Simulation summary

H [I4/mmm], P = 2 GPa | MS0 | calculated band gap: 8.76 eV; vs measured: H2 (P63/mmc) at ambient pressure: band gap 14.5 eV (vacuum-ultraviolet absorption)